Calculated properties

Formula & Space group & Case & Theory & Volume at 300 K by SCPH in a learned potential [Å³ per atom] & Vibrational entropy at 300 K by SCPH in a learned potential [J/(mol K)] & lab value \\
\hline
Al2HgTe4 & I-4, #82 & temperature: 300 & PET-OMAD, anharmonic (SCPH), at 300 K, on a structure that the potential relaxed and DFT didn't & 31.91 & 295.4 & - \\
HfRbFrF6 & Cm, #8 & temperature: 300 & PET-MAD, anharmonic (SCPH), at 300 K, on a structure that the potential relaxed and DFT didn't & 22.38 & 328.5 & - \\
Ni2NbMgSb2 & P-4m2, #115 & temperature: 300 & PET-OMAD, anharmonic (SCPH), at 300 K, on a structure that the potential relaxed and DFT didn't & 17.88 & 191.4 & - \\
PbSnS3 & Pnma & temperature: 300 & PET-MAD, anharmonic (SCPH), at 300 K, on a structure that the potential relaxed and DFT didn't & 24.66 & 177.0 & - \\
vacancy-ordered double perovskite cesium hexaiodotellurate(IV) (Cs2TeI6) & - & temperature: 300 & PET-OMAD, anharmonic (SCPH), at 300 K (on a structure that the potential relaxed and DFT didn't) & 45.26 & 542.7 & - \\
gallium antimonate (GaSbO4) & I4_1md, #109 & temperature: 300 & PET-MAD, anharmonic (SCPH), at 300 K, on a structure that the potential relaxed and DFT didn't & 10.91 & 97.8 & - \\
chalcopyrite ZnSnAs2 & I-42d & temperature: 300 & PET-MAD, anharmonic (SCPH), at 300 K, on a structure that the potential relaxed and DFT didn't & 25.49 & 143.2 & volume = 25.04 Å³/atom (diffraction), standard entropy = 163.7 J/(mol K) \\
thorium oxide telluride (ThOTe) & P4/nmm, #129 & temperature: 300 & PET-OMat, anharmonic (SCPH), at 300 K, on a structure that the potential relaxed and DFT didn't & 22.21 & 102.9 & volume = 21.27 Å³/atom (100 K, diffraction) \\
RbSbTe2 & R-3m, #166 & temperature: 300 & PET-OMAD, anharmonic (SCPH), at 300 K (on a structure that the potential relaxed and DFT didn't) & 37.27 & 204.8 & - \\
Sn3KSbTe5 & Cm, #8 & temperature: 300 & PET-OMAD, anharmonic (SCPH), at 300 K (on a structure that the potential relaxed and DFT didn't) & 32.82 & 504 & - \\
BaLi2SiSe4 & Ama2, #40 & temperature: 300 & PET-OMAD, anharmonic (SCPH), at 300 K, on a structure that the potential relaxed and DFT didn't & 25.68 & 270.4 & - \\
beta-Pd2As & - & temperature: 300 & PET-OMAD, anharmonic (SCPH), at 300 K, on a structure that the potential relaxed and DFT didn't & 15.25 & 118.8 & Pd2As (Cmc21): volume = 14.98 Å³/atom (diffraction) \\
W4LuNa5O16 & C2/m, #12 & temperature: 300 & PET-MAD, anharmonic (SCPH), at 300 K, on a structure that the potential relaxed and DFT didn't & 14.76 & 614 & W4LuNa5O16 (I41/a): volume = 14.07 Å³/atom (diffraction) \\
Cd4LiP3 & R3m, #160 & temperature: 300 & PET-OMAD, anharmonic (SCPH), at 300 K (on a structure that the potential relaxed and DFT didn't) & 21.41 & 304.8 & - \\
chalcopyrite zinc tin antimonide (ZnSnSb2) & - & temperature: 300 & PET-MAD, anharmonic (SCPH), at 300 K, on a structure that the potential relaxed and DFT didn't & 31.65 & 164.0 & - \\
Th2HgP2O2 & P42/nmc & temperature: 300 & PET-OMat, anharmonic (SCPH), at 300 K, on a structure that the potential relaxed and DFT didn't & 19.81 & 219.8 & - \\
InTlCl2 & Fm-3m, #225 & temperature: 300 & PET-OMAD, anharmonic (SCPH), at 300 K (on a structure that the potential relaxed and DFT didn't) & 27.79 & 220.4 & - \\
lead bromide chloride (PbBrCl) & F-43m, #216 & temperature: 300 & PET-OMAD, anharmonic (SCPH), at 300 K (on a structure that the potential relaxed and DFT didn't) & 30.82 & 148.8 & - \\
Sr2Ac2N3H & R-3m & temperature: 300 & PET-OMat, anharmonic (SCPH), at 300 K, on a structure that the potential relaxed and DFT didn't & 21.15 & 246.4 & - \\
CaCuC2O6 & P-1, #2 & temperature: 300 & PET-OMat, anharmonic (SCPH), at 300 K (on a structure that the potential relaxed and DFT didn't) & 11.60 & 181 & - \\
Na2Li2Cu2Se3 & Immm & temperature: 300 & PET-MAD, anharmonic (SCPH), at 300 K, on a structure that the potential relaxed and DFT didn't & 18.81 & 314.1 & - \\
SnBaK2Te4 & I-42m, #121 & temperature: 300 & PET-OMAD, anharmonic (SCPH), at 300 K (on a structure that the potential relaxed and DFT didn't) & 36.85 & 398.4 & - \\
Ca2SF2 & P-3m1, #164 & temperature: 300 & PET-MAD, anharmonic (SCPH), at 300 K, on a structure that the potential relaxed and DFT didn't & 17.64 & 126.0 & - \\
tetragonal zirconium oxide sulfide (ZrOS) & - & temperature: 300 & PET-OMat, anharmonic (SCPH), at 300 K, on a structure that the potential relaxed and DFT didn't & 14.08 & 62.4 & ZrOS (P213): volume = 15.40 Å³/atom (diffraction) \\
VKRb2Cl5 & P4/mmm, #123 & temperature: 300 & PET-OMat, anharmonic (SCPH), at 300 K (on a structure that the potential relaxed and DFT didn't) & 31.82 & 393.3 & - \\
BiAg2NaCl6 & C2/m, #12 & temperature: 300 & PET-OMAD, anharmonic (SCPH), at 300 K (on a structure that the potential relaxed and DFT didn't) & 26.17 & 440 & - \\
Sn3AgSbTe5 & R3m, #160 & temperature: 300 & PET-OMAD, anharmonic (SCPH), at 300 K (on a structure that the potential relaxed and DFT didn't) & 29.88 & 501 & - \\
SnTh2Po & R-3m, #166 & temperature: 300 & PET-MAD, anharmonic (SCPH), at 300 K, on a structure that the potential relaxed and DFT didn't & 33.75 & 190.8 & - \\
Sn2Hg2Ba & I4/mmm, #139 & temperature: 300 & PET-MAD, anharmonic (SCPH), at 300 K, on a structure that the potential relaxed and DFT didn't & 30.76 & 272.0 & - \\